Computed values

crystal; space group; case; method; remark; theoretical energy band gap [eV]; experimental value
trigonal CrMnLiF6; #163; -; HSE; -; 5.0; -
TiSSe; -; nanosheet; HSE; -; 0.0; -
alpha-quartz GeO2; P3121; -1.6% uniaxial strain along [1-100]; HSE; -; 5.5; unstrained GeO2 (hexagonal, quartz type, P3121): band gap 6.6 eV
β-lithium phosphate; #31; -3% [100] uniaxial strain, lateral dimensions fixed; mBEEF; -; 7.5; unstrained Li3PO4 (Pnma): optical gap 8.37 eV (single crystal, 78 K, optical absorption edge at K = 100 cm-1)
cubic IrMnMoSi; #216; (110) face, 4.2 Å thick layer; PBEsol+DMFT; -; 0.0; -
monoclinic ThCaK2S4; #10; -; r2SCAN+rVV10; -; 2.7; -
Mg2Sn2SbPAs2; P1; 1 + 1 superlattice; HSEsol; -; 1.1; -
monoclinic YTmTl2Se4; #10; -; HSE; 4f levels left out; 1.6; -
Ba; Im-3m; -; r2SCAN+rVV10; -; 0.0; band gap 0 eV (bcc, a metal, no gap)
TaNiSe2; P21/c; -; r2SCAN+rVV10; -; 0.0; -
C17H11NO; Pc; -; HSE; -; 2.4; -
rhombohedral ScTlF6; #148; under 5 GPa; HISS; -; 7.4; -
hexagonal TeAsCl; #186; nanosheet, 1L; HISS; -; 2.7; -
trigonal Hf2N2S; #164; -; GW (G₀W₀@r2SCAN); -; 1.9; -
orthorhombic Nb6PbSe16; #38; -; HISS; -; 0.0; -
tetragonal Cu6TiIr; #123; -; MS-B86bl; -; 0.0; -
orthorhombic RuCrP; #62; -; HSE; -; 0.3; -
tetragonal ordered ZrSe0.75S0.25; #107; -; LAK; -; 0.0; -
triclinic Bi3AlInCu3; #2; spin polarization neglected; r2SCAN+rVV10; -; 0.0; -
rhombohedral NpAc3Na4S8; #166; -; HSE; -; 2.2; -
tetragonal Rh2CrMo; #139; -; r²SCAN; -; 0.0; -
tetragonal Ru2HoGe2; #139; -; r²SCAN; 4f levels left out; 0.0; -
monoclinic K2Mn2C12O12·2H2O; #14; -; HSE; -; 3.3; -
Cu3GaTe4; I-42m; on the lattice of Ag3GaTe4; vdW-DF-cx; -; 0.0; -